DFT results

DFT-r2SCAN predicts that cubic Zn₄P₆N₁₂S in I4̄3m, cubic (at 600 K) has a lattice thermal conductivity without isotope scattering of 13 W m⁻¹ K⁻¹, a volumetric heat capacity at constant volume of 2.93 MJ/(m³ K), an anharmonic phonon linewidth as a percentage of phonon frequency (weighted by heat capacity) of 1.6 and a cubic anharmonic force as a percentage of the harmonic force at classical thermal displacements of 16. Measurements on unstrained SiO2 (P3121) find a volume of 12.58 Å³/atom (diffraction). HISS predicts that tetragonal SiO₂ in I4̄2d, tetragonal (+3% uniaxial strain along [110]) has a volume per atom of 16.0 Å³ per atom. r²SCAN+rVV10 and r²SCAN gives tetragonal Ba₄BiPO in I4mm, tetragonal (remark: signs depend on the cell's orientation) a piezoelectric stress constant (e15) of -0.05 C/m², a piezoelectric stress constant (e31) of -0.04 C/m² and a piezoelectric stress constant (e33) of 0.23 C/m². DFT-r2SCAN gives orthorhombic YCo₂Al₁₀(001) in Cmcm, orthorhombic (YAl₄-terminated, with Al beneath and, on the other side, Al-terminated, with Al and Co₂Al₂ beneath) a γ_avg of 1.13 J/m2 and a mean tensile surface stress averaged over in-plane directions of 2.2 N/m. BEEF-vdW predicts that Rh8Co in I4/mmm (at 4 GPa) has a total magnetic moment per atom of 0.20 Bohr magnetons per atom. rev-vdW-DF2 predicts that monoclinic Hg₄Se₃S in Cm, monoclinic has a strong-absorption onset (α = 10 μm⁻¹) of 1.937 eV, a n at 589 nm of 4.286, a k at 589 nm of 0.800, a n at 193 nm of 0.980 and a k at 193 nm of 1.722. r²SCAN+rVV10 gives C20H20I2N8 in P-1 a single-crystal elastic constant C11 of 27.1 GPa, a single-crystal elastic constant C12 of 15.4 GPa, a single-crystal elastic constant C13 of 18.7 GPa, a single-crystal elastic constant C22 of 17.9 GPa, a single-crystal elastic constant C23 of 10.7 GPa and a single-crystal elastic constant C33 of 25.2 GPa. DFT-r2SCAN predicts that tetragonal Ca₂AuGa₇ in P4̄m2, tetragonal has an ε2 at 0.5 eV excluding the intraband (Drude) term of 31, an ε2 at 0.75 eV excluding the intraband (Drude) term of 32, an ε2 at 1 eV excluding the intraband (Drude) term of 25, an ε2 at 1.25 eV excluding the intraband (Drude) term of 28, an ε2 at 1.5 eV excluding the intraband (Drude) term of 24 and an ε2 at 2 eV excluding the intraband (Drude) term of 27. DFT-r2SCAN predicts that Sr2Zn5Al3 in P-4m2 has a mean Bader basin volume V_Bader of Sr of 19.4 Å^3, a mean Bader basin volume V_Bader of Zn of 21.2 Å^3 and a mean Bader basin volume V_Bader of Al of 20.9 Å^3. DFT-r2SCAN predicts that monoclinic Cu₂HgGeTeSe₃ in Cm, monoclinic has a total magnetic moment per atom of 0.00 Bohr magnetons per atom. DFT-r2SCAN predicts that cubic ScNi₄Au in F4̄3m, cubic has a real part of the dielectric function at 633 nm of -13 and an ε2 at 633 nm of 23. rVV10 gives Zr2SSe2Te in Pm a density of states N(E) averaged over approximately EF ± 0.4 eV of 0.184 states/eV per atom. DFT-r2SCAN predicts that tetragonal CrRu₅Ga₄ in P4/mmm, tetragonal has a Fermi-level DOS projected onto Cr 3d orbitals (per eV per Cr atom) of 0.85, a Fermi-level DOS projected onto Ru 4d orbitals (per eV per Ru atom) of 1.03, a Fermi-level DOS projected onto Ga 4s orbitals (per eV per Ga atom) of 0.013 and a Fermi-level DOS projected onto Ga 4p orbitals (per eV per Ga atom) of 0.11. DFT-r2SCAN gives Hf5Ge3B in P63/mcm a bulk modulus B0 of 148 GPa. DFT-r2SCAN predicts that monoclinic LaCoC in P2₁/c, monoclinic has a ΔEf of -0.20 eV atom⁻¹. r²SCAN with HSE06 band edges predicts that V on Al's site in Ag2Al2SeS3 in C2 has an E_ZPL (electron capture, initial charge +1) of 2.03 eV, a reorganisation energy λ for electron capture by a centre of charge +1 of 0.22 eV, an avg. phonon energy (e⁻ capture at q = +1) of 43 meV, a HR factor S, lower limit (e⁻ capture, charge state +1) of 5.2, a classical barrier for nonradiative electron capture in the +1 charge state of 3.66 eV and a luminescence band maximum for radiative capture of an electron by the defect with charge +1 of 1.80 eV. Experiment gives EuPO4 (P21/c) a bulk modulus of 127 GPa (polycrystal). DFT-HSE06 predicts that EuPO4 in P21/c has a bulk modulus B0 of 122 GPa. DD-RSH-CAM predicts that Al on the Mg site (AlMg) in monoclinic Mg₂ZnTe₃ in Cc, monoclinic (site 4a at 0 0.08 0) has a (1+/1−) defect level above the top of the valence band of 2.85 eV and a (1+/1−) defect level below the bottom of the conduction band of 0.69 eV. r²SCAN+U gives tetragonal Mn₂TiO₆ in P4₂/mnm, tetragonal (temperature: 300) a 4-phonon to total scattering rate ratio τ_4ph⁻¹/τ_tot⁻¹ for heat-carrying modes (phonon BTE, r2SCAN+U, 300 K) of 3.9 % and a MFP above which phonons contribute half of κL at 300 K from the Boltzmann transport equation with r²SCAN+U of 61.4 nm. DFT-r2SCAN gives tetragonal Ca₂RhAu in P4/mmm, tetragonal an average net Bader charge per Ca atom of 1.33 e, an average net Bader charge per Rh atom of -1.39 e and an average net Bader charge per Au atom of -1.27 e. PET-OMat-S (machine-learned potential) gives tetragonal Sc₅Co₄Pd(101) in P4/mmm, tetragonal (9.1 Å film) a surface energy per unit area of 1.81 J/m2. WC predicts that monoclinic Sr₂RuCuZn₆ in C2/m, monoclinic has a volume per atom of 19.8 Å³ per atom. DFT-HSE06 predicts that CaY2F8 in Cm has a calculated smallest direct gap of 9.41 eV and a calculated band gap with SOC of 9.36 eV. DFT-r2SCAN predicts that tetragonal CoRh₃Zn₂ in P4/mmm, tetragonal has a mean Bader basin volume V_Bader of Co of 10.2 Å^3, a mean Bader basin volume V_Bader of Rh of 16.0 Å^3 and a mean Bader basin volume V_Bader of Zn of 10.6 Å^3. optB88-vdW predicts that trigonal Nb₂SSeTe₂ in P3m1, trigonal (P3m1 order with 10% unlike pairs) has a density of states N(E) averaged over approximately EF ± 0.4 eV of 0.710 states/eV per atom. DFT-HSE06 gives double perovskite Ba₂YSbO₆ in Fm3̄m, cubic a calculated energy gap of 5.73 eV. DFT-r2SCAN predicts that trigonal Sc₃ZrCu₈ in P3m1, trigonal has a main component Vzz of the EFG tensor at Zr of -1.22 ×10²¹ V/m², an asymmetry parameter of the electric field gradient at Zr of 0.00, a Zr quadrupolar coupling magnitude of 5.17 MHz and a highest nuclear quadrupole resonance frequency of zirconium of 1.55 MHz. r²SCAN+rVV10 with HSE06 band edges gives C2/m NbAs2(001) on F-43m SiGe(110) (remark: this method failed a lab check: a barrier's change between two metals on one substrate) an electron Schottky barrier of 0.85 eV and a hole Schottky barrier of 0.16 eV. DFT-HSE06 predicts that Ta on the Zr site adjacent to Al on the Zr site (TaZr–AlZr) in m-ZrO₂ (remark: shallow levels aren't counted) has a min. stable charge state of -1 e. PET-MAD-S 1.6 (machine-learned potential) gives tetragonal Pd₄AuCu in P4/mmm, tetragonal a volume per atom of 14.8 Å³ per atom. r²SCAN+rVV10 predicts that In2RuI8 in C2/m has a me* (DOS) of 1.3 m0, a conduction band effective density of states Nc at 300 K of 3.6e+19 cm⁻³, a spacing of the two lowest CBs of 0.31 eV, an effective mass of holes of 5.1 m0, a hole density-of-states effective mass of 4.9 m0 and a Nv at 300 K of 2.7e+20 cm⁻³. r²SCAN+rVV10 gives monoclinic LiPb₂BrCl₄ in C2/m, monoclinic a NN Li–Cl separation of 2.56 Å, a NN Pb–Cl separation of 2.85 Å and a NN Pb–Br separation of 3.10 Å.